Computed values

[HSE06] CaAg4Sb2 (calcium silver antimonide) [No. 166]: bulk modulus B = 55 GPa
[SevenNet-0 (machine-learned potential)] W6AlGa2C3 (tungsten aluminum gallium carbide) [No. 8]: bulk modulus B = 192 GPa
[r2SCAN+rVV10] C12H12AgN3O3S [No. 2]: bulk modulus B = 14 GPa
[r²SCAN] Sc2NiAg intermetallic [No. 225]: bulk modulus B = 102 GPa
[r²SCAN] Zr2FeCo3 intermetallic [No. 166]: bulk modulus B = 157 GPa
[r2SCAN+D4] Y2Te3 (yttrium telluride) [No. 12]: bulk modulus B = 25 GPa
[r²SCAN] LaMg5Ga2 intermetallic [No. 71]: bulk modulus B = 50 GPa
[r²SCAN] CaCoGa3 intermetallic [No. 12]: bulk modulus B = 80 GPa
[r2SCAN+U] Mg3FeO4 (magnesium iron oxide) [No. 221]: bulk modulus B = 170 GPa [expt.: Mg0.75Fe0.25O (alloy, Fm-3m): bulk modulus 160 GPa (300 K, spin-crossover EOS refit)]
[LDA] ScCu2Al3 intermetallic [No. 191]: bulk modulus B = 118 GPa
[r²SCAN] Y2RuGe2 (yttrium ruthenium germanide) [No. 12]: bulk modulus B = 104 GPa
[PET-OMat-S (machine-learned potential)] HfZrW4Mo2C6 [No. 6]: bulk modulus B = 287 GPa
[r2SCAN+rVV10] ZrCd7Zn8Sn16Sb32 [No. 81]: bulk modulus B = 47 GPa
[PET-OMat-S (machine-learned potential)] Mn2FePt9 [P-3m1]: bulk modulus B = 196 GPa
[r2SCAN+U] Zn2Ta2VO8 [C2/c]: bulk modulus B = 151 GPa
[r²SCAN] GeP4 [No. 14]: bulk modulus B = 42 GPa
[r²SCAN] ZrV6P4 (zirconium vanadium phosphide) [No. 187]: bulk modulus B = 180 GPa
[r2SCAN+rVV10] NH4F·NH3 [No. 29]: bulk modulus B = 24 GPa
[r²SCAN] Ti4VGa5 intermetallic [No. 123]: bulk modulus B = 121 GPa
[r²SCAN] TaBeB (tantalum beryllium boride) [No. 194]: bulk modulus B = 254 GPa
[r²SCAN] LaMoO4F [No. 12]: bulk modulus B = 63 GPa
[r2SCAN+D4] W12Po2Se11S11 [No. 8]: bulk modulus B = 50 GPa
[r²SCAN] CaYAuZn intermetallic [No. 99]: bulk modulus B = 56 GPa
[r2SCAN+rVV10] Cs2SnS3 [C2/m]: bulk modulus B = 17 GPa
[r²SCAN] TaNi4Ir intermetallic [No. 216]: bulk modulus B = 273 GPa
[r2SCAN+U] Ni3TeO8 [No. 3]: bulk modulus B = 175 GPa
[r²SCAN] Sc2PdAl6 intermetallic [No. 164]: bulk modulus B = 97 GPa
[r²SCAN] CaPdO3 (calcium palladium oxide) [No. 62]: bulk modulus B = 168 GPa
[r²SCAN] ZrTi7N8 (zirconium titanium nitride) [No. 225]: bulk modulus B = 290 GPa
[r²SCAN] CaAg2Al3 intermetallic [No. 191]: bulk modulus B = 81 GPa
[r²SCAN] La3AgZn8 intermetallic [No. 160]: bulk modulus B = 62 GPa
[vdW-DF-cx] B1 LiF: bulk modulus B = 68 GPa [expt.: bulk modulus 70 GPa (isothermal, extrapolated to 0 K)]